Compound  Space group  Method  Result  experiment
MgS₂  R-3m  HSEsol  calculated direct band gap 2.16 eV; density 2.44 g/cm³; E_hull (compound itself excluded from the hull) 121 meV atom⁻¹  -
potassium tetrahydridozincate (K₂ZnH₄)  Fddd  HSE  calculated direct band gap 4.70 eV  -
KLi2FeO4  I-42m  GGA-PBE  calculated direct band gap 0.63 eV  -
CuScS2  P3m1  HSE  calculated direct band gap 2.68 eV  smallest direct gap 2.3 eV (optical absorption)